Computed values

rock-salt NbC (Fm3̄m, #225), at 2.5 GPa by PBEsol -> mean linear thermal expansion coefficient at 300 K 5.350 10⁻⁶/K, mean Grüneisen parameter at 300 K 1.899, heat capacity at constant pressure at 300 K 37.28 J/(mol K), entropy at 298.15 K 34.64 J/(mol K); vs experiment: NbC (B1, Fm-3m) at ambient pressure: heat capacity 36.8 J/(mol K); NbC (Fm-3m): linear thermal expansion coefficient 7.21 10⁻⁶/K (as a mean over that range, from 296 to 1,273 K, by optical dilatometry, on a dense, pure sample); NbC (Fm-3m) at ambient pressure: standard entropy 35.4 J/(mol K) (298 K)
Y₃Ag₂Ir intermetallic (P3̄m1, #164) by PBEsol -> mean linear thermal expansion coefficient at 300 K 11.79 10⁻⁶/K, mean Grüneisen parameter at 300 K 1.778, heat capacity at constant pressure at 300 K 151.44 J/(mol K), entropy at 298.15 K 270.30 J/(mol K)